Laboratory data

formula	unit cell volume (lab-measured)
Al6Ru (Cmcm, Z = 4, 295 K, powder X-ray diffraction)	440.3 Å³, or 15.72 Å³ per atom
MgNi2Sb (Fm-3m, Z = 4, diffraction)	221.4 Å³, or 13.84 Å³ per atom
ZrO2 (Pca21, Z = 4, diffraction)	135.3 Å³, or 11.28 Å³ per atom
Fe3O4 (Fd-3m, 56 atoms per cell, diffraction)	592 Å³, or 10.57 Å³ per atom
TmCrO3 (Pnma, Z = 4, powder, 295 K, X-ray Rietveld)	215.7 Å³, or 10.79 Å³ per atom
Sr2Cu2TeBr2O6 (P21/c, 26 atoms per cell, 291 K, diffraction)	456.4 Å³, or 17.55 Å³ per atom
AlCuBr4 (P-42c, 12 atoms per cell, 293 K, diffraction)	348.4 Å³, or 29.04 Å³ per atom
Sr(NO3)2 (G2_1 type, cubic, Pa-3, 36 atoms per cell)	480 Å³, or 13.33 Å³ per atom